DFT results

Lu3AgAu2Al3 [P-62m] by DFT (r2SCAN) → atomic volume 19.9 Å³/atom
NiAs-type PdTe, external pressure of 3 GPa by PET-OMAD-S (machine-learned potential) → atomic volume 20.6 Å³/atom; vs experiment: PdTe (P63/mmc) at ambient pressure: volume = 21.17 Å³/atom (diffraction)
Pb3Br2F4 [P-3m1] by r2SCAN+rVV10 → magnetic moment 0.00 μB per atom
Au2CuIn [P-6m2, no. 187] by DFT (r2SCAN) → atomic volume 17.5 Å³/atom
PdAl2S4 [P2_1/c, no. 14] by r2SCAN+rVV10 → crystal density 3.28 g/cm^3, atomisation energy per atom 4.45 eV/atom
Cu3PSe4 [Pmn2_1, no. 31] by DFT (r2SCAN) → atomic volume 20.4 Å³/atom; vs experiment: volume = 20.39 Å³/atom (diffraction)
Li3Mg2Zr2B2 [P-6m2, no. 187] by DFT (PBE) → magnetic moment 0.00 μB per atom
BaCuBi [P63/mmc] by hybrid DFT (HSE06) → calculated minimum direct band gap 0.31 eV